First-principles data

| Compound | Space group | Case | Method | Remark | Result | measured |
|---|---|---|---|---|---|---|
| YPtCuIn | F-43m, cubic | - | DFT-r2SCAN | - | 5s-projected electron count per In site in the occupied bands 1.2; occupied In 5s band center relative to the Fermi level -6.19 eV; 5p-projected electron count per In site in the occupied bands 2.4; occupied In 5p band center relative to the Fermi level -3.00 eV | - |
| Hf6NiGa2 | P-62m | Ga and Ni on each other's sites, charge: 0 | DFT-r2SCAN | - | energy cost of swapping two nearby atoms 1.26 eV | - |
| W₂NiB₂ | P4/mbm, tetragonal | - | DFT-r2SCAN | - | absorption cross section per unit volume of a small sphere in water from 400 to 700 nm 12 μm²/μm³; absorption cross section per unit volume of a small sphere in water from 700 to 1350 nm 4.2 μm²/μm³ | - |
| Mn₂CrSbO₆ | P2₁/c, monoclinic | - | r2SCAN+U | - | manganese electric field gradient (V_zz) -4.03 ×10²¹ V/m²; EFG asymmetry parameter η at the Mn site 0.25; absolute value of the nuclear quadrupole coupling constant of manganese 32.1 MHz; highest-frequency Mn NQR line 9.52 MHz; chromium electric field gradient (V_zz) 1.82 ×10²¹ V/m²; EFG asymmetry parameter η at the Cr site 0.43 | - |
| Li₄MnSnW₂O₁₂ | P1, triclinic | - | r2SCAN+U shifted to the HSE06 gap | - | refractive index at 589 nm at 26° to the c axis 2.36; n (λ = 589 nm, E at 19° to a) 2.37; index of refraction at 589 nm along a principal axis tilted 13° from b 2.40 | - |
| Pt6Ni2Al | C2/m | (100) surface, 8.1 Å film | PBEsol+DMFT | - | largest long-lived d-shell local moment in the paramagnetic state 0.819 μ_B; largest instantaneous d-shell moment m_inst 1.065 μ_B | - |
| Hf₃NiGa₂Al₃ | P-62m, hexagonal | - | DFT-r2SCAN | - | average partial charge on hafnium by Bader partitioning 1.39 e; average partial charge on nickel by Bader partitioning -3.08 e; average partial charge on gallium by Bader partitioning -2.28 e; average partial charge on aluminum by Bader partitioning 1.16 e | - |
| Ba₄Np₃S₁₀ | I4/mmm, tetragonal | - | r2SCAN+rVV10 | - | energy above the ground-state hull 68 meV atom⁻¹; E_coh 5.33 eV atom⁻¹; ρ 5.29 g/cm^3; formation enthalpy with spin-orbit coupling -2.124 eV atom⁻¹ | - |
| TaRu₂Ti | Fm-3m, cubic | - | DFT-PBEsol | - | bulk modulus B_0 255 GPa | - |
| WRh₃ | P6₃/mmc, hexagonal | - | DFT-PBEsol | - | volume per atom 13.9 Å³ per atom | volume = 14.00 Å³/atom (diffraction) |
| Al₁₆C₈SeS₇ | I-4, tetragonal | - | r2SCANh | - | calculated electronic band gap 2.54 eV | - |
| AgGaP₂Se₆ | P-31c, trigonal | - | r2SCAN+rVV10 shifted to the HSE06 gap | - | refractive index n (λ → ∞) 2.92; ε_inf 8.51; index of refraction n for 589 nm light 3.39; static electronic birefringence 0.517; Δn(589 nm) 0.844; E_onset (direct absorption, α = 1/μm) 1.78 eV | - |
| CsMnGe₂Br₈ | P-1, triclinic | - | r2SCAN+U+rVV10 shifted to the HSE06 gap | - | refractive index n (λ → ∞) 2.25; ε_inf 5.04; index of refraction n for 589 nm light 1.92; static electronic birefringence 0.308; Δn(589 nm) 0.238; E_onset (direct absorption, α = 1/μm) 1.13 eV | - |
| YLu₃Zr₂P₆ | Amm2, orthorhombic | - | DFT-PBEsol | doubtful: it relaxed to a cell whose proportions differ from the given one's by over 8% | bulk modulus B_0 112 GPa | - |
| CuSc₃O₅ | C2/c, monoclinic | - | r2SCAN+U | - | magnetic moment 0.00 Bohr magnetons per atom | - |
| K₂AuTaS₄ | Fddd, orthorhombic | - | r2SCAN+rVV10 | - | potassium electric field gradient (V_zz) 0.58 ×10²¹ V/m²; EFG asymmetry parameter η at the K site 0.61; absolute value of the nuclear quadrupole coupling constant of potassium 0.852 MHz; highest-frequency K NQR line 0.452 MHz; tantalum electric field gradient (V_zz) 4.84 ×10²¹ V/m²; EFG asymmetry parameter η at the Ta site 0.63 | - |
| RaCdOSe | P6₃mc, hexagonal | - | r2SCAN+rVV10 | - | energy above the ground-state hull 0.0 meV atom⁻¹; E_coh 3.95 eV atom⁻¹; ρ 6.83 g/cm^3; formation enthalpy with spin-orbit coupling -1.809 eV atom⁻¹ | - |
| La4Cu3Sb8 | P-4m2 | - | r2SCAN+rVV10 | - | ε″ (interband, 0.5 eV) 31; ε″ (interband, 0.75 eV) 23; ε″ (interband, 1 eV) 17; ε″ (interband, 1.25 eV) 12; ε″ (interband, 1.5 eV) 9.5; ε″ (interband, 2 eV) 12 | - |
| Th₂TiN₄ | Cmce, orthorhombic | - | DFT-r2SCAN | - | electron effective mass along [100] 0.19 m_e; electron effective mass along c 0.21 m_e; conduction-band effective mass along b 9.7 m_e | - |
| RbLaS₂ | R-3m, rhombohedral | - | DFT-r2SCAN | - | ion-clamped dielectric constant (r²SCAN) 4.34 | - |
| Pd₃Si | Pm-3m, cubic | - | DFT-r2SCAN | - | min. optical phonon freq. at Γ (imag. as negative) -90.55 cm^-1 | - |
| non-crystalline In₂₁.₃Al₆.₈Sn₅.₇Si₄.₂O₆₂ | - | - | r2SCAN+rVV10 | a learned potential made the glass | mass density 5.744 g/cm^3; E-modulus 110.101 GPa; average number of nearest neighbors per cation 5.269; average bond length 2.038 Å; energy of formation ΔE_f -2.166 eV atom⁻¹ | - |
| AuCl3 | P21/c | - | HSE06, corrected for spin-orbit coupling | - | calculated minimum direct band gap 2.86 eV | - |
| DyMoB4 | Pbam | - | DFT-HSE06 | - | S_c (undoped, 300 K) 360 μV/K; S_c (undoped, 600 K) 216 μV/K; S_c (undoped, 900 K) 147 μV/K | - |